Simulation summary

Task: estimate the r²SCAN+rVV10 result for C10H13BiI2O2 (C2/c).
Answer: average volume per atom 12.4 A^3/atom

Task: estimate the HSEsol result for La2YTa3O12 (C2/c).
Answer: average volume per atom 12.9 A^3/atom

Q: What does rigid-ion Morse (force field) give for BaCaTi2O6 (Pmm2) (remark: doubtful)?
A: The average volume per atom is 12.1 A^3/atom.

Q: What does r²SCAN+rVV10 give for TiSnO3 (I4/m)?
A: The average volume per atom is 14.1 A^3/atom.

Task: estimate the revTPSS result for Rb2AgVS4 (Fddd).
Answer: average volume per atom 28.9 A^3/atom
As measured, Rb2AgVS4 (Fddd) has a volume of 28.16 Å³/atom (diffraction).

Task: estimate the DFT-PBEsol result for MgIr2In (Fm-3m).
Answer: average volume per atom 15.6 A^3/atom

Task: estimate the DFT-r2SCAN result for TaAl (P-6m2).
Answer: average volume per atom 17.0 A^3/atom

Q: What does DFT-r2SCAN give for V5Ge3 (I4/mcm)?
A: The average volume per atom is 13.9 A^3/atom.
Experimentally, V5Ge3 (P63/mcm) has a volume of 14.23 Å³/atom (diffraction).